Values from experiment

| formula | volume of the conventional unit cell, measured |
|---|---|
| B (α-rhombohedral, R-3m, hexagonal axes, 36 atoms per cell) | 262.4 Å³, or 7.29 Å³ per atom |
| Li (β, fcc, Fm-3m, 4 atoms per cell, low-temperature form) | 83.97 Å³, or 20.99 Å³ per atom |
| MnVAs (P4/nmm, 6 atoms per cell, diffraction) | 89.81 Å³, or 14.97 Å³ per atom |
| PdSbSe (P213, 12 atoms per cell, X-ray diffraction) | 252.9 Å³, or 21.08 Å³ per atom |